Calculations on RbNaReBr6 (P-31c) with r2SCAN+rVV10 yield a theoretical energy gap of 1.94 eV.
Calculations on rhombohedral AuInTe2 (R3m, #160) with MACE-MPA-0 (machine-learned potential) yield a minimum optical phonon frequency ω_min at the Γ point (imaginary modes negative) of 22.23 cm-1.
With r2SCAN, we obtain for rhombohedral Y6BiO12 (R-3, #148) an enthalpy of formation of -3.25 eV atom⁻¹.
Calculations on Re substituting for Mn in Mn2AlB2 (P4/mbm) (1 in 12) with PBEsol+DMFT yield a largest paramagnetic-state d-shell local moment at long times of 0.702 Bohr magnetons and a highest instantaneous on-site magnetic moment of the d electrons of 1.922 Bohr magnetons.
With r2SCAN+U, we obtain for Ce2TeF4 (R-3m) a net magnetic moment μ of 0.00 μ_B/atom.
With r2SCAN, we obtain for skutterudite CaFe4P12 an absorption cross section per unit volume of a small sphere in water from 400 to 700 nm of 3.8 μm²/μm³ and an absorption cross section per unit volume of a small sphere in water from 700 to 1350 nm of 2.2 μm²/μm³.
With r2SCAN, we obtain for tetragonal SrLa4Ni2N5 (I4/mmm, #139) a shear modulus μ of 49 GPa and a Young's modulus of elasticity of 128 GPa.
Calculations on tetragonal Mn3FeCo4 (P4/mmm, #123) with PBEsol yield an intrinsic resistivity at 300 K of 11.0 μΩ cm.
Calculations on orthorhombic BiGaO3 (Pcca, #54) with HSE06 yield a smallest HSE06 direct gap between the first and second conduction bands near the band edge (up to 5 eV) of 1.46 eV.
Calculations on monoclinic Ba2SmMgN3 (Cm, #8) with r2SCAN (remark: 4f moments left out) yield a net magnetic moment μ of 0.00 μ_B/atom.
With r2SCAN, we obtain for a (121) slab of tetragonal Mn12Ge5 (I4/m, #87) a surface energy γ of 1.19 J m-2.
Calculations on tetragonal BaRuZn2Ga (P4/mmm, #123) with r2SCAN yield a density of states at the Fermi level of 0.36 per eV per atom.
With r2SCAN, we obtain for tetragonal Ca4As2S (I-42d, #122) (evaluated at temperature T = 600 K) an a-axis lattice thermal conductivity of a single 100 nm grain of 0.98 W/m-K, a b-axis κph within one 100 nm crystallite of 0.98 W/m-K and a lattice contribution to the thermal conductivity along c within one grain of size 100 nm of 1.2 W/m-K.
With r2SCAN+rVV10, we obtain for rhombohedral Rb4Ce3PuTe8 (R-3m, #166) a hull distance of 0.0 meV/atom, an E_coh per atom of 4.12 eV atom⁻¹ and a ρ_calc of 5.33 g/cm^3.
With r2SCAN, we obtain for trigonal BaSnTeO6 (P-31c, #163) (evaluated at temperature T = 600 K) a median phonon group velocity (heat-carrying modes, minimum-κ direction) of 1.8 km s⁻¹ and a median τph (heat carriers, lowest-κ direction) of 6.6 ps.
Calculations on trigonal Zr8Ga2C3N3 (P-3m1, #164) with r2SCAN yield a ρ × λ (worst axis) of 58.6 ×10⁻¹⁶ Ω m².
Calculations on a (110) slab of orthorhombic SrHgGeSe4 (Ama2, #40) (terminated by 2 Se, with 2 Se and Hg beneath, from the bulk band edges) with r2SCAN+rVV10 yield a VBM depth below vacuum of 5.61 eV.
Calculations on Al32O47 (P1) with r2SCAN yield an average volume per atom of 8.6 Å³ per atom.
Calculations on Al 2p3/2 core-level photoemission in cubic ordered In0.25Al0.75P (P-43m, #215) with HSE06 yield an electron binding energy with the valence band edge Ev taken as zero of 72.46 eV.
With r2SCAN+rVV10, we obtain for tetragonal Cs3Eu2Cl7 (I4/mmm, #139) a theoretical energy gap of 1.01 eV.
Calculations on hexagonal SrAlGe (P-6m2, #187) with r2SCAN yield an average volume per atom of 25.4 Å³ per atom.
With r2SCAN, we obtain for Ba7Ca5 (Cmmm) a ⟨q_Bader⟩(Ba) of 0.34 e and a ⟨q_Bader⟩(Ca) of -0.48 e.
With r2SCAN+rVV10, we obtain for Pmmn Ag3Sn(021) on P6/mmm YB2(10-11) an interfacial work of separation of 2.18 J m-2, a shortest interatomic distance across the interface of 2.29 angstrom and a contact potential Vc of 1.09 eV.
Calculations on triclinic Cu2IrO4 (P-1, #2) with r2SCAN yield an enthalpy of formation of -0.76 eV atom⁻¹.
With r2SCAN, we obtain for a (103) slab of tetragonal BaPdPtIn2 (P4/nmm, #129) a surface energy γ of 0.77 J m-2.
Calculations on tetragonal ordered Hf3In0.5Ga0.5 (P4/mmm, #123) with r2SCAN yield a density of states at the Fermi energy including spin-orbit interaction of 0.71 per eV per atom.
With r2SCAN+rVV10, we obtain for monoclinic La3Ge3Cl2 (C2/m, #12) an average volume per atom of 25.9 Å³ per atom. When it is measured, the volume is 25.76 Å³/atom (diffraction).
Calculations on the interface between PtSn and GaAs (100) with r2SCAN yield a specific interface energy γi of 0.84 J m-2.
Calculations on Ag2FeSiS4 (Pc) (spins up-up-down-down) with PBEsol yield a DOS within ~0.4 eV of EF of 0.330 states/eV per atom, a maximum local spin moment of 3.094 Bohr magnetons and an energy referenced to the calculation started from parallel spins of -11.90 meV per Fe atom.
Calculations on cubic HfZrMnCo (F-43m, #216) with r2SCAN yield a density of states at the Fermi energy including spin-orbit interaction of 0.39 per eV per atom and a cohesion energy calculated with SO coupling of 5.01 eV atom⁻¹.
With r2SCAN, we obtain for rhombohedral Na4Mn3NbS8 (R-3m, #166) a NN Mn–S separation of 2.48 angstrom, a NN Nb–S separation of 2.49 angstrom and a NN Na–S separation of 2.80 angstrom.
With PBEsol, we obtain for tetragonal NbIr2Al5 (I4/mmm, #139) an average volume per atom of 14.8 Å³ per atom.